F$_{6}$K$_{2}$Os [No. 164] was studied in r2SCAN, where its atomization energy per atom with SOC equals 4.16 eV atom⁻¹. Within r2SCAN, Cu$_{2}$In$_{2}$La [No. 12] is found to have a stiffness matrix element C$_{46}$ of 13.3 GPa. Within PBEsol, ordered Ga$_{0.25}$Al$_{0.25}$In$_{0.5}$Sb$_{0.25}$As$_{0.75}$ [No. 25] is found to have a bulk modulus B$_{0}$ of 57 GPa. V$_{3}$Ge in contact with Ga$_{2}$AsSb(001) was studied in r2SCAN, where its interfacial energy equals 1.26 J/m^2. MnO$_{6}$SbV [No. 60] (temp. 300 K) was studied in r²SCAN+U, where its κ$_{lat}$ (a axis) equals 7.5 W/(m K), its b-axis lattice thermal conductivity equals 4.2 W/(m K) and its lattice thermal conductivity along [001] equals 11 W/(m K). Within HSE06, the inner-shell 1s electrons of O atoms in Mg$_{2}$O$_{3}$V [No. 164] is found to have a core-level binding energy referenced to the VBM of 530.00 eV. NPaSn [No. 129] was studied in r2SCAN, where its Re ε$_{r}$ at 633 nm wavelength equals 5.5 and its absorptive part ε$_{2}$ of the complex permittivity for 633 nm light equals 23. Within r²SCAN with HSE06 band edges, V$_\text{B}$ in B$_{6}$Ba$_{6}$O$_{18}$SrZr [No. 148] (remark: further charges may be stable) is found to have a transition level (-/3-) above E$_{v}$ of 2.89 eV and a transition level (-/3-) below E$_{c}$ of 2.98 eV. Al$_{5}$NiSc$_{3}$ [No. 189] was studied in r2SCAN, where its abs(C$_{Q}$) for Ni equals 0.815 MHz and its Ni NQR frequency ν$_{NQR}$ (highest line) equals 0.407 MHz. a-Si$_{0.09}$As$_{0.35}$Te$_{0.414}$Se$_{0.146}$ was studied in a learned potential, where its mass density equals 4.744 g/cm^3, its atomic density equals 30.681 atoms/nm³ and its average CN equals 2.592. Within r2SCAN, AuCu$_{4}$Pt [No. 47] is found to have a volume per atom of 13 Å³ per atom. Within Stillinger-Weber (force field), Hg$_{3}$Se$_{5}$TeZn$_{3}$ [No. 156] is found to have a bulk modulus B$_{0}$ of 59 GPa. Neutral V$_\text{Se}$ (site 1 of 2) in ordered W$_{0.75}$Mo$_{0.25}$Se$_{0.5}$Te$_{1.5}$ [No. 156] (36-atom simulation cell, with respect to the elemental phases) was studied in rev-vdW-DF2, where its ΔE$_{f}$ equals 3.8 eV. Within r2SCAN, Bi2WO6 [Cmc21] is found to have a P$_{sp}$ of 78.8 μC/cm2, an upper-bound estimate of the polarization reversal barrier E$_{b}$ of 30.3 meV per atom, an upper limit on the depth of the polar energy well of 30.3 meV per atom, an upper bound on the theoretical polarization switching field of 7.0 MV/cm and an excess energy of the non-polar reference phase over the polar crystal of 30.3 meV per atom. Experimentally, Bi2WO6 (Pca21) has a spontaneous polarisation of 42 μC/cm². Within r2SCAN, Z phase (CrNNb) (ε$_{biax}$ = +0.8% in the (100) plane) is found to have a volume per atom of 11 Å³ per atom. Measurements on unstrained CrNNb (P4/nmm) find a volume of 11.36 Å³/atom (diffraction). Within HISS+SOC, NiPtBi3 [P21/m] (at 4 GPa) is found to have a theoretical electronic band gap of 0.0 eV. Within r²SCAN+U, Ba$_{4}$Fe$_{3}$MoO$_{12}$ [No. 123] is found to have a mean atoms-in-molecules (AIM) charge on Ba of 1.59 e, a mean atoms-in-molecules (AIM) charge on Fe of 1.92 e, a mean atoms-in-molecules (AIM) charge on Mo of 2.87 e and a mean atoms-in-molecules (AIM) charge on O of -1.25 e. Within r²SCAN+rVV10, C$_{10}$H$_{14}$CuN$_{4}$O$_{12}$ [No. 2] is found to have a stiffness matrix element C$_{24}$ of 3.3 GPa, a stiffness matrix element C$_{25}$ of 3.4 GPa, a stiffness matrix element C$_{26}$ of 9.5 GPa, a stiffness matrix element C$_{34}$ of -4.0 GPa, a stiffness matrix element C$_{35}$ of 15.1 GPa and a stiffness matrix element C$_{36}$ of 8.6 GPa. Ca2MnTiO6 [P21/c] was studied in r²SCAN+U, where its E$_{f}$ equals -3.0 eV atom⁻¹. Within HSE06 + spin-orbit coupling, a Hg$_{x}$Mg$_{1-x}$Te (x = 0.1875)/In$_{x}$Ga$_{1-x}$Sb (x = 0.9375) heterostructure (substrate: InSb(110)) (remark: a layer has next to no gap) is found to have a valence band offset E$_{v}$(Hg$_{0.1875}$Mg$_{0.8125}$Te) − E$_{v}$(In$_{0.9375}$Ga$_{0.0625}$Sb) of -1.134 eV, a theoretical band gap E$_{g}$ of Hg$_{0.1875}$Mg$_{0.8125}$Te of 1.982 eV and a theoretical band gap E$_{g}$ of In$_{0.9375}$Ga$_{0.0625}$Sb of 0.013 eV. Within r²SCAN+U shifted to the HSE06 gap, La2MnVO6 [P21/c] is found to have a theoretical E$_{onset}$ − E$_{g}$ of 0.06 eV, a direct optical absorption onset E$_{onset}$ at 10 μm⁻¹ of 1.99 eV, a direct absorption coefficient at 589 nm of 17 per μm and an ideal solar cell efficiency for a 0.5 μm thick absorber with direct absorption only of 25.4 %. The (130) surface plane of As$_{4}$Ca$_{3}$ [No. 43] (terminated by 2 As, with 3 Ca beneath, from the bulk band edges) was studied in r²SCAN+rVV10, where its surface EA equals 3.5 eV. Within r2SCAN, SiZnZr$_{4}$ [No. 124] is found to have an ε$_{2}$ at 3 eV excluding the intraband (Drude) term of 13 and an ε$_{2}$ at 5 eV excluding the intraband (Drude) term of 8.1. C$_{3}$RuSc$_{2}$W [No. 8] was studied in r2SCAN (remark: metallic, and in good metals electrons carry most of the heat), where its K/G equals 1.71, its longitudinal sound velocity equals 6.54 km s⁻¹, its shear sound velocity equals 3.75 km s⁻¹, its Debye-averaged speed of sound equals 4.17 km s⁻¹, its Θ$_{D}$ equals 529 K and its minimum phonon thermal conductivity equals 1.4 W/(m K). Within r2SCAN, InNYZr$_{2}$ [No. 123] is found to have an ε$_{2}$ at 0.5 eV excluding the intraband (Drude) term of 26, an ε$_{2}$ at 0.75 eV excluding the intraband (Drude) term of 20, an ε$_{2}$ at 1 eV excluding the intraband (Drude) term of 19, an ε$_{2}$ at 1.25 eV excluding the intraband (Drude) term of 18, an ε$_{2}$ at 1.5 eV excluding the intraband (Drude) term of 16 and an ε$_{2}$ at 2 eV excluding the intraband (Drude) term of 21. Within r2SCAN, Cu$_{2}$PS$_{4}$ [No. 121] ((001) biaxial strain, ε$_{∥}$ = +2.4%, ε$_{⊥}$ = 0) is found to have a minimum optical phonon frequency ω$_{min}$ at the Γ point (imaginary modes negative) of 79.89 cm^-1. ZrIrIn2 [Cmcm] was studied in r2SCAN, where its CIE L* equals 80, its a* value equals 1, its colour coordinate b* equals 5 and its CIE 1976 a,b chroma equals 5. Within r²SCAN+rVV10, a-Si$_{0.78}$N$_{0.17}$O$_{0.05}$ (2.291 g/cc) (remark: a learned potential made the glass) is found to have a harmonic specific heat at 100 K of 0.273 J/g·K, a harmonic specific heat at 150 K of 0.442 J/g·K, a harmonic specific heat at 200 K of 0.571 J/g·K, a harmonic specific heat at 250 K of 0.665 J/g·K, a harmonic specific heat at 300 K of 0.734 J/g·K and a harmonic specific heat at 400 K of 0.823 J/g·K. Within PBEsol+U, Nb$_{3}$O$_{24}$P$_{6}$Zr [No. 146] (remark: has imaginary modes) is found to have a high-frequency dielectric constant ε$_{∞}$ of 3.46, a RI of 1.86, an optical birefringence of 0.027, a reflectance in the transparent region below the gap of 0.090, an electronic polarizability α$_{e}$ of 53.8 Å³ per formula unit and a maximum polar-mode LO frequency ω$_{LO}$ of 1235 cm^-1. RbCuAl(PO4)2 [P21/c] was studied in r²SCAN+U, where its maximum local spin magnetic moment μ$_{spin}$ within a sphere equals 0.74 μ_B and its energy by which the best altermagnetic configuration is favored over the best non-altermagnetic one equals -1.3 meV per magnetic atom. Ba$_{8}$In$_{2}$Pt [No. 12] was studied in r2SCAN, where its avg. Bader vol. (Ba) equals 48.3 Å3, its avg. Bader vol. (Pt) equals 45.8 Å3 and its avg. Bader vol. (In) equals 68.2 Å3. ordered InGeSiAs$_{0.2}$P$_{0.8}$ [No. 31] was studied in r²SCAN+rVV10, where its lowest optical phonon frequency at Γ equals 39 cm^-1, its frequency of the highest optical mode at the Γ point (LO–TO splitting included) equals 463 cm^-1 and its polar coupling factor 1/ε(∞) − 1/ε(0) equals 0.0098.